Calculations on NiGe64 (R-3m) with r2SCAN yield a ΔHf of 0.02 eV per atom.

With r2SCAN, we obtain for CaRuAl4Si2 (P4/mmm) a mean atomic volume of 17.8 Å3/atom.

With r²SCAN+rVV10 and r²SCAN, we obtain for ordered InAs0.5P0.5 (I-42d) an average ħω_LO of 36 meV.

Calculations on ScZr2MgN (P4/mmm) (ε_biax = +2.4% in the (001) plane) with PBEsol yield a lowest zone-centre optic mode frequency (negative when imaginary) of 172.7 cm⁻¹.

With r2SCAN, we obtain for Ca2Zn2Sn (Cmmm) an interband ε2 at 0.5 eV of 28, an interband ε2 at 0.75 eV of 21, an interband ε2 at 1 eV of 18, an interband ε2 at 1.25 eV of 19, an interband ε2 at 1.5 eV of 28 and an interband ε2 at 2 eV of 12.

Calculations on Li6Sr3Nb2O11 (Pmma) (at 300 K) with r2SCAN yield a 50% thermal conductivity accumulation frequency of 56 cm⁻¹ and a 90% thermal conductivity accumulation frequency of 169 cm⁻¹.

Calculations on lithium peroxide (P-62m) (evaluated at temperature T = 300 K) with r2SCAN yield a phonon thermal conductivity of 8.1 W/(m·K), a lattice thermal conductivity κl in the absence of isotopic disorder of 8.1 W/(m·K), a lattice thermal conductivity at a grain size of 100 nm of 7.1 W/(m·K), a lattice heat diffusivity of 2.1 mm²/s, a heat capacity at constant volume (Cv) of 3.80 MJ/(m³ K) and a heat-capacity-weighted relative anharmonic linewidth (% of phonon frequency) of 5.0.

Calculations on Cs3Mo2O8 (C2/m) with r²SCAN+U yield a ΔHf of -2.02 eV per atom.

Calculations on Nb3W5 (Im-3m) with r2SCAN yield an interband ε2 at 3 eV of 20 and an interband ε2 at 5 eV of 23.

With r2SCAN, we obtain for the Fe5Pd7 (112) surface (P4/mmm) a surface energy σ of 1.83 J/m².

With r2SCAN, we obtain for ordered NiSe0.75S0.25 (Pmn2_1) a Ni–S nearest-neighbor distance of 2.12 Å and a Ni–Se nearest-neighbor distance of 2.27 Å.

With r2SCAN, we obtain for Pd2PtCu4 (Immm) an average interband contribution to Im(ε) in the 800–2500 nm range of 41.

Calculations on a Sn interstitial (Sn_{i}) in KTP-type KSnO(PO4) with HSE06 (remark: further charges may be stable) yield a trap level Et − Ev (+2/+3) of 0.27 eV, a trap depth Ec − Et (+2/+3) of 4.92 eV, a trap level Et − Ev (0/+2) of 3.91 eV and a trap depth Ec − Et (0/+2) of 1.28 eV.

With MACE-MPA-0 (machine-learned potential), we obtain for Hf2AlO (P6_3/mmc) a bulk modulus B of 148 GPa.

With PBEsol, we obtain for SnTaS2 (R-3m) a mean atomic volume of 20.6 Å3/atom. Experimentally, SnTaS2 (P63/mmc) has a volume of 20.49 Å³/atom (diffraction).

With r²SCAN+rVV10, we obtain for amorphous Sn76Ga24 oxide (remark: a learned potential made the glass) a mean Born effective charge of gallium of 3.08 e, a mean Born effective charge of oxygen of -2.05 e and a mean Born effective charge of tin of 4.10 e.